## Pb3 Y1 (space group Pm-3m)
GGA-PBEsol results
lowest optical phonon at the zone centre (negative if imaginary): 67.83 cm⁻¹
mean linear thermal expansion coefficient at 300 K: 19.70 10⁻⁶/K
mean Grüneisen parameter at 300 K: 2.227
heat capacity at constant pressure at 300 K: 104.40 J/(mol K)
entropy at 298.15 K: 219.56 J/(mol K)

## sinoite (disilicon dinitride oxide) (Si2N2O), at 12 GPa
GGA-PBEsol results
lowest optical phonon at the zone centre (negative if imaginary): 209.6 cm⁻¹
mean linear thermal expansion coefficient at 300 K: 2.662 10⁻⁶/K
mean Grüneisen parameter at 300 K: 0.382
heat capacity at constant pressure at 300 K: 66.85 J/(mol K)
entropy at 298.15 K: 51.05 J/(mol K)
experiment: Si2N2O (Cmc21) at ambient pressure: linear thermal expansion coefficient 4.3 10⁻⁶/K (ceramic, 298 to 1273 K); Si2N2O (sinoite, Cmc21) at ambient pressure: standard entropy 44.26 J/(mol K) (298.15 K)

## Si1 Sn1 (space group P3m1)
GGA-PBEsol results
lowest optical phonon at the zone centre (negative if imaginary): 47.55 cm⁻¹
mean linear thermal expansion coefficient at 300 K: 4.096 10⁻⁶/K
thermal expansion coefficient across the c axis at 300 K: 3.872 10⁻⁶/K
thermal expansion coefficient along the c axis at 300 K: 4.546 10⁻⁶/K
mean Grüneisen parameter at 300 K: 0.546
heat capacity at constant pressure at 300 K: 44.78 J/(mol K)

## Ir1 Ru1 (space group P-6m2)
GGA-PBEsol results
lowest optical phonon at the zone centre (negative if imaginary): 169.8 cm⁻¹
mean linear thermal expansion coefficient at 300 K: 5.896 10⁻⁶/K
thermal expansion coefficient across the c axis at 300 K: 4.953 10⁻⁶/K
thermal expansion coefficient along the c axis at 300 K: 7.780 10⁻⁶/K
mean Grüneisen parameter at 300 K: 2.260
heat capacity at constant pressure at 300 K: 48.68 J/(mol K)

## Al2 Si2 Y1 (space group P-3m1)
PET-OMAD-S (machine-learned potential) results
lowest optical phonon at the zone centre (negative if imaginary): 149.0 cm⁻¹
mean linear thermal expansion coefficient at 300 K: 8.535 10⁻⁶/K
mean Grüneisen parameter at 300 K: 1.105
heat capacity at constant pressure at 300 K: 110.95 J/(mol K)
entropy at 298.15 K: 130.80 J/(mol K)

## copper indium ditelluride (CuInTe2) (space group I-42d)
PET-OMAD-S (machine-learned potential) results
lowest optical phonon at the zone centre (negative if imaginary): 46.39 cm⁻¹
mean linear thermal expansion coefficient at 300 K: 7.560 10⁻⁶/K
mean Grüneisen parameter at 300 K: 0.815
heat capacity at constant pressure at 300 K: 97.24 J/(mol K)
entropy at 298.15 K: 175.88 J/(mol K)
experiment: linear thermal expansion coefficient 7.1 10⁻⁶/K, standard entropy 180.8 J/(mol K) (298 K, integrated from measured Cp, low-temperature calorimetry)

## LiInSi (space group F-43m)
PET-OMAD-S (machine-learned potential) results
lowest optical phonon at the zone centre (negative if imaginary): 242.8 cm⁻¹
mean linear thermal expansion coefficient at 300 K: 17.69 10⁻⁶/K
mean Grüneisen parameter at 300 K: 1.437
heat capacity at constant pressure at 300 K: 69.39 J/(mol K)
entropy at 298.15 K: 88.77 J/(mol K)

## hexagonal tripotassium antimonide (K3Sb)
GGA-PBEsol results
lowest optical phonon at the zone centre (negative if imaginary): 36.95 cm⁻¹
mean linear thermal expansion coefficient at 300 K: 30.15 10⁻⁶/K
thermal expansion coefficient across the c axis at 300 K: 31.12 10⁻⁶/K
thermal expansion coefficient along the c axis at 300 K: 28.22 10⁻⁶/K
mean Grüneisen parameter at 300 K: 1.205
heat capacity at constant pressure at 300 K: 101.44 J/(mol K)

## Cd1 Te2 Zn1 (space group P-4m2)
GGA-PBEsol results
lowest optical phonon at the zone centre (negative if imaginary): 41.05 cm⁻¹
mean linear thermal expansion coefficient at 300 K: 6.506 10⁻⁶/K
mean Grüneisen parameter at 300 K: 0.693
heat capacity at constant pressure at 300 K: 97.16 J/(mol K)
entropy at 298.15 K: 177.16 J/(mol K)

## TiAl3 (space group Cmmm)
PET-OMAD-S (machine-learned potential) results
lowest optical phonon at the zone centre (negative if imaginary): 137.2 cm⁻¹
mean linear thermal expansion coefficient at 300 K: 9.601 10⁻⁶/K
mean Grüneisen parameter at 300 K: 1.232
heat capacity at constant pressure at 300 K: 89.48 J/(mol K)
entropy at 298.15 K: 94.20 J/(mol K)
experiment: TiAl3 (I4/mmm): linear thermal expansion coefficient 14 10⁻⁶/K; TiAl3 (γ, I4/mmm): standard entropy 94.6 J/(mol K) (298 K); TiAl3 (I4/mmm): heat capacity 98.38 J/(mol K) (298 K)

## chalcopyrite lithium gallium ditelluride (LiGaTe2), at 0.5 GPa
PET-OMAD-S (machine-learned potential) results
lowest optical phonon at the zone centre (negative if imaginary): 42.67 cm⁻¹
mean linear thermal expansion coefficient at 300 K: 14.16 10⁻⁶/K
mean Grüneisen parameter at 300 K: 0.963
heat capacity at constant pressure at 300 K: 93.64 J/(mol K)
entropy at 298.15 K: 152.40 J/(mol K)
experiment: LiGaTe2 (chalcopyrite, I-42d) at ambient pressure: linear thermal expansion coefficient 9.8 10⁻⁶/K (303 to 563 K, variable-temperature powder XRD)

## L12 ScPt3
GGA-PBEsol results
lowest optical phonon at the zone centre (negative if imaginary): 125.9 cm⁻¹
mean linear thermal expansion coefficient at 300 K: 8.706 10⁻⁶/K
mean Grüneisen parameter at 300 K: 2.300
heat capacity at constant pressure at 300 K: 98.32 J/(mol K)
entropy at 298.15 K: 142.16 J/(mol K)

## xenotime yttrium(III) phosphate (YPO4)
GGA-PBEsol results
lowest optical phonon at the zone centre (negative if imaginary): 112.2 cm⁻¹
mean linear thermal expansion coefficient at 300 K: 4.638 10⁻⁶/K
thermal expansion coefficient across the c axis at 300 K: 4.356 10⁻⁶/K
thermal expansion coefficient along the c axis at 300 K: 5.204 10⁻⁶/K
mean Grüneisen parameter at 300 K: 0.848
heat capacity at constant pressure at 300 K: 100.62 J/(mol K)
experiment: linear thermal expansion coefficient 6.2 10⁻⁶/K (zircon, 293 to 1273 K, dilatometer), linear thermal expansion coefficient 5.4 10⁻⁶/K (xenotime, high-temperature XRD), linear thermal expansion coefficient 5.9 10⁻⁶/K (zircon, along c, 293 to 793 K, high-temperature XRD), heat capacity 99.24 J/(mol K) (298.15 K, experimental value quoted from Gavrichev et al. 2010)

## geikielite (magnesium titanium trioxide) (MgTiO3)
PET-OMAD-S (machine-learned potential) results
lowest optical phonon at the zone centre (negative if imaginary): 214.1 cm⁻¹
mean linear thermal expansion coefficient at 300 K: 8.728 10⁻⁶/K
mean Grüneisen parameter at 300 K: 1.438
heat capacity at constant pressure at 300 K: 93.70 J/(mol K)
entropy at 298.15 K: 76.45 J/(mol K)
experiment: linear thermal expansion coefficient 9.2 10⁻⁶/K (313 to 673 K, commercial dielectric ceramic grade), heat capacity 91.88 J/(mol K) (298 K), standard entropy 74.52 J/(mol K) (298 K)

## calcite LuBO3 (space group R-3c)
GGA-PBEsol results
lowest optical phonon at the zone centre (negative if imaginary): 97.53 cm⁻¹
mean linear thermal expansion coefficient at 300 K: 2.203 10⁻⁶/K
mean Grüneisen parameter at 300 K: 0.403
heat capacity at constant pressure at 300 K: 82.50 J/(mol K)
entropy at 298.15 K: 90.25 J/(mol K)
experiment: linear thermal expansion coefficient 1.5 10⁻⁶/K (calcite, along a)

## GaAlN2 (space group I-42d)
GGA-PBEsol results
lowest optical phonon at the zone centre (negative if imaginary): 213.3 cm⁻¹
mean linear thermal expansion coefficient at 300 K: 3.323 10⁻⁶/K
mean Grüneisen parameter at 300 K: 0.774
heat capacity at constant pressure at 300 K: 66.24 J/(mol K)
entropy at 298.15 K: 53.92 J/(mol K)

## ε-ZrH2 (space group I4/mmm)
GGA-PBE results
lowest optical phonon at the zone centre (negative if imaginary): 1017 cm⁻¹
mean linear thermal expansion coefficient at 300 K: 5.853 10⁻⁶/K
mean Grüneisen parameter at 300 K: 1.257
heat capacity at constant pressure at 300 K: 30.48 J/(mol K)
entropy at 298.15 K: 34.77 J/(mol K)
experiment: linear thermal expansion coefficient 9.3 10⁻⁶/K (polycrystal, 297 to 573 K, X-ray diffraction), heat capacity 31 J/(mol K) (single crystal, 298 K), standard entropy 35 J/(mol K) (single crystal, 298 K)

## Ga3AlSb4 (space group P-4m2)
PET-OMAD-S (machine-learned potential) results
lowest optical phonon at the zone centre (negative if imaginary): 49.14 cm⁻¹
mean linear thermal expansion coefficient at 300 K: 6.733 10⁻⁶/K
mean Grüneisen parameter at 300 K: 0.713
heat capacity at constant pressure at 300 K: 189.36 J/(mol K)
entropy at 298.15 K: 301.12 J/(mol K)

## α-quartz BeF2 (space group P3121)
PET-OMAD-S (machine-learned potential) results
lowest optical phonon at the zone centre (negative if imaginary): 86.63 cm⁻¹
mean linear thermal expansion coefficient at 300 K: 24.09 10⁻⁶/K
thermal expansion coefficient across the c axis at 300 K: 21.84 10⁻⁶/K
thermal expansion coefficient along the c axis at 300 K: 28.58 10⁻⁶/K
mean Grüneisen parameter at 300 K: 0.569
heat capacity at constant pressure at 300 K: 51.27 J/(mol K)
experiment: heat capacity 51.84 J/(mol K) (298.15 K, adiabatic calorimetry); BeF2 (amorphous): linear thermal expansion coefficient 6.8 10⁻⁶/K, linear thermal expansion coefficient 6.8 10⁻⁶/K (300 to 500 K, glass, below Tg); BeF2 (amorphous, vitreous): linear thermal expansion coefficient 6.8 10⁻⁶/K (293 to 473 K)

## ScCu2Al (space group Fm-3m)
GGA-PBEsol results
lowest optical phonon at the zone centre (negative if imaginary): 116.9 cm⁻¹
mean linear thermal expansion coefficient at 300 K: 13.79 10⁻⁶/K
mean Grüneisen parameter at 300 K: 1.814
heat capacity at constant pressure at 300 K: 95.72 J/(mol K)
entropy at 298.15 K: 126.88 J/(mol K)

## K1 O2 Y1 (space group R-3m)
PET-OMAD-S (machine-learned potential) results
lowest optical phonon at the zone centre (negative if imaginary): 102.2 cm⁻¹
mean linear thermal expansion coefficient at 300 K: 14.41 10⁻⁶/K
thermal expansion coefficient across the c axis at 300 K: 6.975 10⁻⁶/K
thermal expansion coefficient along the c axis at 300 K: 29.29 10⁻⁶/K
mean Grüneisen parameter at 300 K: 1.555
heat capacity at constant pressure at 300 K: 88.12 J/(mol K)

## Lu (space group P63/mmc), at 1.5 GPa
PET-OMAD-S (machine-learned potential) results
lowest optical phonon at the zone centre (negative if imaginary): 66.73 cm⁻¹
mean linear thermal expansion coefficient at 300 K: 8.769 10⁻⁶/K
mean Grüneisen parameter at 300 K: 0.896
heat capacity at constant pressure at 300 K: 24.75 J/(mol K)
entropy at 298.15 K: 48.58 J/(mol K)
experiment: Lu (hcp, P63/mmc) at ambient pressure: Grüneisen parameter 1.15, heat capacity 27.1 J/(mol K) (293 K); Lu (hexagonal, P63/mmc) at ambient pressure: linear thermal expansion coefficient 9.9 10⁻⁶/K, standard entropy 51 J/(mol K) (298 K)

## scheelite SrWO4 (space group I41/a)
GGA-PBEsol results
lowest optical phonon at the zone centre (negative if imaginary): 67.46 cm⁻¹
mean linear thermal expansion coefficient at 300 K: 11.75 10⁻⁶/K
mean Grüneisen parameter at 300 K: 1.136
heat capacity at constant pressure at 300 K: 116.58 J/(mol K)
entropy at 298.15 K: 141.78 J/(mol K)
experiment: linear thermal expansion coefficient 13.21 10⁻⁶/K (scheelite, along c, 303 K, X-ray powder diffraction), heat capacity 125.5 J/(mol K) (298 K), standard entropy 138 J/(mol K) (tetragonal)

## AlB2-type TiB2 (space group P6/mmm)
GGA-PBEsol results
lowest optical phonon at the zone centre (negative if imaginary): 525.8 cm⁻¹
mean linear thermal expansion coefficient at 300 K: 4.649 10⁻⁶/K
thermal expansion coefficient across the c axis at 300 K: 3.498 10⁻⁶/K
thermal expansion coefficient along the c axis at 300 K: 6.951 10⁻⁶/K
mean Grüneisen parameter at 300 K: 1.278
heat capacity at constant pressure at 300 K: 43.71 J/(mol K)
experiment: linear thermal expansion coefficient 7.8 10⁻⁶/K (mean coefficient), linear thermal expansion coefficient 5.9 10⁻⁶/K (in the basal plane, 300 K, high-temperature X-ray powder diffraction), linear thermal expansion coefficient 8.6 10⁻⁶/K (hexagonal, along c, 298 to 1273 K), heat capacity 43.8 J/(mol K)

## Ca1 Ge2 Ni2 (space group I4/mmm)
PET-OMAD-S (machine-learned potential) results
lowest optical phonon at the zone centre (negative if imaginary): 74.64 cm⁻¹
mean linear thermal expansion coefficient at 300 K: 19.42 10⁻⁶/K
mean Grüneisen parameter at 300 K: 2.244
heat capacity at constant pressure at 300 K: 121.45 J/(mol K)
entropy at 298.15 K: 167.55 J/(mol K)

## Zn2STe (space group P-4m2)
PET-OMAD-S (machine-learned potential) results
lowest optical phonon at the zone centre (negative if imaginary): 67.22 cm⁻¹
mean linear thermal expansion coefficient at 300 K: 7.850 10⁻⁶/K
mean Grüneisen parameter at 300 K: 0.847
heat capacity at constant pressure at 300 K: 94.28 J/(mol K)
entropy at 298.15 K: 142.68 J/(mol K)

## gamma''-NbNi3 (space group I4/mmm)
PET-OMAD-S (machine-learned potential) results
lowest optical phonon at the zone centre (negative if imaginary): 182.1 cm⁻¹
mean linear thermal expansion coefficient at 300 K: 10.58 10⁻⁶/K
thermal expansion coefficient across the c axis at 300 K: 7.263 10⁻⁶/K
thermal expansion coefficient along the c axis at 300 K: 17.20 10⁻⁶/K
mean Grüneisen parameter at 300 K: 2.076
heat capacity at constant pressure at 300 K: 94.52 J/(mol K)

## antifluorite dirubidium telluride (Rb2Te)
GGA-PBE results
lowest optical phonon at the zone centre (negative if imaginary): 68.80 cm⁻¹
mean linear thermal expansion coefficient at 300 K: 30.63 10⁻⁶/K
mean Grüneisen parameter at 300 K: 1.355
heat capacity at constant pressure at 300 K: 77.01 J/(mol K)
entropy at 298.15 K: 170.37 J/(mol K)

## cubic barium metastannate (BaSnO3)
GGA-PBEsol results
lowest optical phonon at the zone centre (negative if imaginary): 125.0 cm⁻¹
mean linear thermal expansion coefficient at 300 K: 9.866 10⁻⁶/K
mean Grüneisen parameter at 300 K: 1.826
heat capacity at constant pressure at 300 K: 106.15 J/(mol K)
entropy at 298.15 K: 126.40 J/(mol K)
experiment: linear thermal expansion coefficient 9.3 10⁻⁶/K (cubic, ceramic, 300 to 1773 K, about 95% dense, dilatometry)

## Na1 P1 Sn1 (space group P6_3mc)
GGA-PBEsol results
lowest optical phonon at the zone centre (negative if imaginary): 36.95 cm⁻¹
mean linear thermal expansion coefficient at 300 K: 17.66 10⁻⁶/K
thermal expansion coefficient across the c axis at 300 K: 12.65 10⁻⁶/K
thermal expansion coefficient along the c axis at 300 K: 27.67 10⁻⁶/K
mean Grüneisen parameter at 300 K: 1.084
heat capacity at constant pressure at 300 K: 71.52 J/(mol K)

## Mg1 S1 Se1 Zn1 (space group R3m)
GGA-PBEsol results
lowest optical phonon at the zone centre (negative if imaginary): 55.75 cm⁻¹
mean linear thermal expansion coefficient at 300 K: 6.699 10⁻⁶/K
mean Grüneisen parameter at 300 K: 0.711
heat capacity at constant pressure at 300 K: 91.56 J/(mol K)
entropy at 298.15 K: 125.40 J/(mol K)

## Al1 As4 In3 (space group P-4m2)
GGA-PBEsol results
lowest optical phonon at the zone centre (negative if imaginary): 47.63 cm⁻¹
mean linear thermal expansion coefficient at 300 K: 4.845 10⁻⁶/K
mean Grüneisen parameter at 300 K: 0.597
heat capacity at constant pressure at 300 K: 187.76 J/(mol K)
entropy at 298.15 K: 290.08 J/(mol K)